Calculated properties

According to r²SCAN, monoclinic SrPd2Al8 (space group C2/m) has a nearest neighbours (Pd–Al) of 2.52 Å and a nearest neighbours (Sr–Al) of 3.23 Å.
At the optPBE-vdW level, CsBeBr3 (space group C2/m) shows a formation energy of -1.7 eV per atom.
At the r²SCAN+rVV10 level, monoclinic C4H6O7Sr (space group P21) shows a volume of 10 Å³ per atom. Experimentally, it has a volume of 10.15 Å³/atom (298 K, diffraction).
According to r²SCAN+U, rhombohedral manganese sulfite (space group R-3) has a log moment slope with log volume of 0.07 and a hydrostatic bulk modulus of 68.2 GPa.
At the r²SCAN+rVV10 shifted to the HSE06 gap level, monoclinic Na3CeAc2Se6 (space group C2/m) shows an onset of direct absorption at 1 per μm of 4.75 eV, a calculated onset above band gap of 1.74 eV, an onset of direct absorption at 10 per μm of 5.20 eV, a direct absorption at 589 nm of 0.00 per μm and an efficiency of an ideal solar cell 0.5 μm thick by direct absorption of 0.6 %.
According to r²SCAN+rVV10, monoclinic NiPdS4 (space group C2/c) (at a temperature of 600 K) has a median speed (heat carriers along the best direction) of 3.1 km/s and a median lifetime (heat carriers along the best direction) of 3.9 ps.
According to GGA-PBEsol, Mo2VSi6 (space group C222) has a calculated band gap of 0.0 eV.
At the r²SCAN level, tetragonal EuCr2As2 (space group I4/mmm) shows a bulk modulus of 62 GPa.
At the GGA-PBE level, C15 LuFe2 (space group Fd-3m) shows a formation energy of -0.2 eV per atom.
According to HSE, the (100) surface of HgSe (space group Pmmn) (10.8 Å film) has a calculated band gap of 1.2 eV. When bulk HgSe (F-43m) is measured, the band gap is 0.0 eV (zero-gap material).
At the r²SCAN+rVV10 level, monoclinic CsThBr5 (space group C2/c) shows an energy above hull of 82 meV/atom, a cohesive energy of 4.04 eV/atom, a density of 4.73 g/cm³ and a formation energy with spin-orbit coupling of -1.964 eV/atom.
According to GGA-PBEsol, rhombohedral Y6BeI12 (space group R-3) has a shear modulus of 13 GPa and a Young's modulus of 30 GPa.